Computed values

perovskite LaLuO₃, at 300 K | r²SCAN | lattice thermal conductivity (kL): 2.8 W/(m·K) | isotopically pure κph: 2.8 W/(m·K) | κph with boundary scattering for 100 nm grains: 2.0 W/(m·K) | lattice thermal diffusivity (D_lat): 1.2 mm²/s | isochoric heat capacity per unit volume: 2.39 MJ/(m³ K) | heat-capacity-weighted mean anharmonic linewidth relative to frequency (%): 4.1
Ga₂Al₂As₂O₉ [Pbam, #55], at 600 K | r²SCAN | median phonon group velocity (heat-carrying modes): 3.5 km s⁻¹
pyrite-type GeN₂ [Pa-3, #205] | PET-OMAD-S (machine-learned potential) | bulk elastic modulus: 232 GPa [measured: bulk modulus 284 GPa]
Co₂RuTa₄Se₁₂ [C2/m, #12] | r2SCAN+rVV10 | barycentre of the filled part of the Se 4p band referenced to the Fermi energy: -3.49 eV
Zr₃TiSb₂ [Immm, #71] | r²SCAN | Zr 4d orbital occupancy per atom: 3.3 | barycentre of the filled part of the Zr 4d band referenced to the Fermi energy: -1.95 eV | Ti 3d orbital occupancy per atom: 2.9 | barycentre of the filled part of the Ti 3d band referenced to the Fermi energy: -1.46 eV | Sb 5s orbital occupancy per atom: 1.4 | barycentre of the filled part of the Sb 5s band referenced to the Fermi energy: -10.47 eV
Rb₃PO₄ [Pnma, #62] | r²SCAN | pressure coefficient of the band gap dE_g/dP: 128 meV/GPa | theoretical change in band gap per unit volumetric strain: -4.82 eV | theoretical volume deformation potential of the minimum direct band gap: -4.69 eV | modulus of hydrostatic compression: 37.8 GPa
K2PtIn2O6 [C2/m] | r2SCAN shifted to the HSE06 gap | RI (long-wavelength limit): 1.96 | electronic contribution to the dielectric constant: 3.85 | index of refraction at 589 nm: 2.02 | Δn (long-wavelength limit): 0.173 | birefringence (λ = 589 nm): 0.198 | Abbe number (νd): 25
YSc₃S₆ [P2₁/m, #11] | HSE06 + spin-orbit coupling | thermopower S (undoped, best-conducting direction, 900 K): 576 uV/K | undoped Seebeck coefficient along the second-best conducting direction at 900 K: -509 uV/K
Ba2IrAu [R3m], -1.2% biaxial strain in the (0001) plane | r²SCAN | mean carrier speed at the Fermi energy: 2.356 10⁵ m/s | strain energy Es: 3.811 meV per atom | average in-plane stress (tensile positive): -1.203 GPa
Ba3SrY2Sb2O12 [R3] | r²SCAN | CBM effective mass: 0.45 m₀
pyrochlore Bi₂Zr₂O₇ | GW (G0W0@r2SCAN) | theoretical band-gap energy: 4.21 eV [measured: Bi2Zr2O7 (defect fluorite, Fm-3m): band gap 2.27 eV (powder, UV-Vis-NIR diffuse reflectance)]
CoAl₂O₄ spinel | r2SCAN+U, for its lowest face | surface energy: 1.68 J m-2 | surface ionisation energy (IE) for this crystal face: 5.56 eV
Y₄RuPd₂ [R-3m, #166] | r²SCAN | Y–Ru nearest-neighbor distance: 2.94 Å | Y–Pd nearest-neighbor distance: 2.96 Å
ScMgAg [Pnma] | r²SCAN | Re(ε) at 633 nm: -10 | imaginary relative permittivity (2nk) at 633 nm: 11
RbK₂PbF₈ [P2/m, #10] | r²SCAN | first-neighbor distance r(F–F): 1.98 Å | Pb–F nearest-neighbor distance: 2.07 Å | K–F nearest-neighbor distance: 2.60 Å | Rb–F nearest-neighbor distance: 2.84 Å
C₆H₄Cl₂CuN₂S [P2₁/m, #11], (100) surface, outermost layer 2 Cl, subsurface C₄N₂H₂S | r2SCAN+rVV10 | magnetic moment within the atomic spheres of the uppermost Cu atoms: 0.60 Bohr magnetons
Na₃MnAs₂ [Ibam, #72] | r²SCAN | electric field gradient (EFG) Vzz at manganese nuclei: -1.41 ×10²¹ V/m² | Mn-site field-gradient asymmetry parameter: 0.46 | Mn quadrupolar coupling magnitude: 11.2 MHz | highest Mn NQR frequency: 3.24 MHz | electric field gradient (EFG) Vzz at arsenic nuclei: -5.15 ×10²¹ V/m² | As-site field-gradient asymmetry parameter: 0.43
CeZnSbO [P4/nmm, #129] | r²SCAN | ΔHf: -1.88 eV atom⁻¹
VCrMn₂ [P4/mmm, #123] | r²SCAN | imaginary part of the interband dielectric function at 0.5 eV: 17 | imaginary part of the interband dielectric function at 0.75 eV: 11 | imaginary part of the interband dielectric function at 1 eV: 9.8 | imaginary part of the interband dielectric function at 1.25 eV: 14 | imaginary part of the interband dielectric function at 1.5 eV: 16 | imaginary part of the interband dielectric function at 2 eV: 17
TiMo₃Se₈ [P-6m2, #187], neutral hydrogen interstitial defect (Hᵢ), 36-atom cell, from the pure elements | HSE06+D3(BJ) (remark: doubtful: it includes the strain energy of another functional's geometry) | defect formation energy: 0.15 eV
NbW₃ [Immm, #71] | r²SCAN | lowest optical phonon frequency at Γ (imaginary shown as negative): 153.1 cm-1
a-Si₀.₇₈La₀.₂₂O₁.₅₇N₀.₂₁ | HSE (remark: a learned potential made the glass) | theoretical Eg including tail states: 4.908 eV
Li₂PtH₆ [Fm-3m, #225], -1% uniaxial strain along [110] | vdW-DF-C09 | strain energy Es: 0.181 meV per atom | uniaxial stress σ (positive in tension): -0.763 GPa
Ca₄FeNi₂C₅ [C2/m, #12] | r²SCAN | effective mass of holes in the b direction: 0.59 m₀ | hole eff. mass (7° from [10−1]): 2.5 m₀ | mh* along [101]: 10 m₀
Ba₂TeSe₂ [I4/mmm, #139] | r2SCAN+rVV10 | average volume per atom: 34.1 Å³/atom
La₃PtCu₂In₃ [P-62m, #189] | r²SCAN | optical absorption per unit volume of a small spherical particle in water between 400 and 700 nm: 16 μm²/μm³ | optical absorption per unit volume of a small spherical particle in water between 700 and 1350 nm: 5.7 μm²/μm³
ScCoRhGa [F-43m, #216] | r²SCAN | plasma energy ħω_p: 2.82 eV | RMS Fermi velocity: 4.05 ×10⁵ m/s | ρ·λ: 28.1 ×10⁻¹⁶ Ω m²
MgHg2Zn2S5 [I-4m2] | PET-MAD-S 1.6 (machine-learned potential) | lowest optical phonon frequency at Γ (imaginary shown as negative): 13.18 cm-1
HgGaAlTe₂Se₂ [C2, #5] | r2SCAN+rVV10 | ΔHf: -0.54 eV atom⁻¹
Cs₂Cu₂IrO₆ [R-3m, #166] | r²SCAN | Fermi-level DOS including spin-orbit effects: 0.47 per eV per atom
K₂Pb(BO₃)₂ [R-3m, #166] | r²SCAN | E_above_hull: 35 meV per atom | crystal binding energy relative to isolated atoms: 5.11 eV atom⁻¹ | ρ: 4.61 g/cm^3 | SOC-corrected formation energy: -2.003 eV atom⁻¹
Ta₂VRu [Fm-3m, #225] | r²SCAN | optical absorption per unit volume of a small spherical particle in water between 400 and 700 nm: 9.6 μm²/μm³ | optical absorption per unit volume of a small spherical particle in water between 700 and 1350 nm: 3.6 μm²/μm³